Calculated properties

r2SCAN meta-GGA run on Ta4Pd (space group I4/m), at 10 GPa finished: mean atomic volume = 16.7 Å^3/atom
optPBE-vdW run on FeS (space group P63/mmc) finished: mean atomic volume = 12.6 Å^3/atom; vs observed: FeS (P-62c): volume = 15.10 Å³/atom (diffraction)
MACE-MPA-0 (machine-learned potential) run on Cu₂AgO₄ (space group P2/m, no. 10) finished: mean atomic volume = 12.8 Å^3/atom
DFT (PBEsol) run on Rb₂Cs₂TeSe (space group Imma, no. 74) finished: mean atomic volume = 48.9 Å^3/atom
r2SCAN meta-GGA run on Rb5SbO5 (space group C2) finished: mean atomic volume = 21.5 Å^3/atom
r2SCAN+rVV10 run on C₁₄H₁₁NO₂ (space group P1̄, no. 2) finished: mean atomic volume = 8.7 Å^3/atom
Tersoff (force field) run on BeO (space group F-43m), at 2 GPa finished: mean atomic volume = 7.3 Å^3/atom; vs observed: BeO (P63mc) at ambient pressure: volume = 6.90 Å³/atom (diffraction)
r2SCAN meta-GGA run on Y₂Zr₂O₇ (yttrium zirconate) (space group C2/m, no. 12) finished: mean atomic volume = 16.3 Å^3/atom
r2SCAN meta-GGA run on TiHf₅N₆ (space group P3̄m1, no. 164) finished: mean atomic volume = 11.4 Å^3/atom
r2SCAN meta-GGA run on V₂TaP (space group Cmcm, no. 63) finished: mean atomic volume = 13.9 Å^3/atom
r2SCAN+rVV10 run on InSeCl (space group P21/c) finished: mean atomic volume = 26.5 Å^3/atom
HSE06 hybrid DFT run on Al₄CdP₄Te (space group R3m, no. 160) finished: mean atomic volume = 22.7 Å^3/atom
r2SCAN meta-GGA run on ZrWIr6 (space group P4/mmm) finished: mean atomic volume = 15.0 Å^3/atom
r2SCAN+rVV10 run on AgBa₃O (space group C2/m, no. 12) finished: mean atomic volume = 37.5 Å^3/atom
r2SCAN meta-GGA run on AlGa₁₄In (space group Amm2, no. 38) finished: mean atomic volume = 18.3 Å^3/atom
PET-OMat-S (machine-learned potential) run on In₃As₂Sb (space group P3̄m1, no. 164) finished: mean atomic volume = 25.4 Å^3/atom
MS1 run on RaSiCl6 (space group R-3) finished: mean atomic volume = 26.1 Å^3/atom
HSE06 hybrid DFT run on SnV₂ (space group I4/mmm, no. 139) finished: mean atomic volume = 15.4 Å^3/atom
HSE06 hybrid DFT run on Ru₄GeSi (space group P4/mmm, no. 123) finished: mean atomic volume = 14.8 Å^3/atom
r2SCAN+U+rVV10 run on MoAgCl₆ (space group R3̄, no. 148) finished: mean atomic volume = 22.8 Å^3/atom
DFT (PBEsol) run on KLaSe2 (space group R-3m) finished: mean atomic volume = 31.3 Å^3/atom
HSE06 hybrid DFT run on Cu₂OF₂ (space group C2/c, no. 15) finished: mean atomic volume = 11.4 Å^3/atom
r2SCAN meta-GGA run on Cd₄SSe₂Te (space group Amm2, no. 38) finished: mean atomic volume = 29.5 Å^3/atom
r2SCAN meta-GGA run on Al₆Pt₅La₃ (space group Pmmn, no. 59) finished: mean atomic volume = 19.4 Å^3/atom